Computed values

| Formula | Space group | Case | Functional | Volume [Å³ per atom] | experiment |
|---|---|---|---|---|---|
| SrLu2Se4 | Pnma | - | r2SCAN+rVV10 | 26 | - |
| lithium neodymium bismuth oxide LiNd2BiO6 | P21/c, monoclinic | - | r²SCAN | 13 | - |
| lithium iridium hydride Li2IrH7 | P-42m, tetragonal | - | r2SCAN+D4 | 8 | - |
| Pt-Tl-Pb compound Pt3Tl2Pb | P6/mmm, hexagonal | - | r2SCAN+rVV10 | 22 | - |
| magnesium nickel iron oxide MgNiFeO4 | C2/m, monoclinic | - | r2SCAN+U | 10 | - |
| VSbO5 | C2/c | - | r²SCAN | 14 | - |
| gallium aluminum nitride GaAl2N3 | P3m1, trigonal | ε_biax = -1% in the (0001) plane | PET-OMAD-S+D3(BJ) (machine-learned potential) | 10 | - |
| CaSi2 | I41/amd | - | r2SCAN+rVV10 | 20 | CaSi2 (P-3m1): volume = 22.25 Å³/atom (diffraction) |
| ordered In0.5Ga0.5N | P-4m2, tetragonal | - | GGA-PBE | 14 | - |
| AlB2-type lutetium diboride | - | - | revPBE+D3(BJ) | 11 | volume = 11.26 Å³/atom (diffraction) |
| cobalt ruthenium chloride CoRuCl6 | C2, monoclinic | - | r2SCAN+U | 25 | - |
| HgBeGeS4 | I-4 | - | r²SCAN | 21 | - |
| calcium nickel carbide Ca4Ni3C18 | P-3m1, trigonal | - | r2SCAN+rVV10 | 11 | - |
| rubidium lanthanum antimonide Rb3La2Sb3 | Pmmn, orthorhombic | - | r2SCAN+rVV10 | 44 | - |
| Th3Ge3BH2 | P-62m, hexagonal | - | r²SCAN | 19 | - |
| calcium cobalt arsenide CaCo2As2 | I4/mmm, tetragonal | - | PET-OMat-S (machine-learned potential) | 17 | - |
| Rb5OI2Br | P4/mmm, tetragonal | - | r2SCAN+rVV10 | 40 | - |
| iron vanadium fluoride FeVF6 | R-3, rhombohedral | - | r2SCAN+U | 12 | - |
| CaPd6Bi | Pmma | - | r²SCAN | 17 | - |
| W-Mo compound WMo2 | I4/mmm, tetragonal | - | r²SCAN | 16 | - |
| TbMoO4Cl | C2/m, monoclinic | - | r²SCAN | 17 | - |
| 2H-silver | - | pressurized to 4.5 GPa | GGA-PBEsol | 16 | Ag (P63/mmc) at ambient pressure: volume = 17.81 Å³/atom (diffraction) |
| Na-Al compound NaAl2 | Imma, orthorhombic | - | r²SCAN | 22 | - |
| tantalum nitride Ta4N5 | I4/m, tetragonal | - | GGA-PBE | 11 | - |
| Li4Br3Cl | Pm-3m | - | PET-OMAD-S (machine-learned potential) | 19 | - |
| cubic perovskite lithium barium fluoride | - | under uniaxial strain of +3% in the [001] direction | PET-OMat-S (machine-learned potential) | 13 | - |
| Ti2MoCN2 | I4mm, tetragonal | - | r²SCAN | 10 | - |
| ordered Hf1.5Zr0.5SnC | P3m1, trigonal | - | r²SCAN | 18 | - |
| AlB2-type magnesium diboride | - | under uniaxial strain of -1.6% in the [0001] direction | CHGNet 0.3.0 (machine-learned potential) | 10 | unstrained MgB2 (P6/mmm): volume = 9.68 Å³/atom (diffraction) |
| ruthenium boride Ru2B3 | R-3m, rhombohedral | - | r²SCAN | 9 | Ru2B3 (P63/mmc): volume = 9.36 Å³/atom (diffraction) |
| Sr2Ir3Ga | R-3m | - | r²SCAN | 19 | - |
| RuIrGeSi | P4mm, tetragonal | - | AM05 | 13 | - |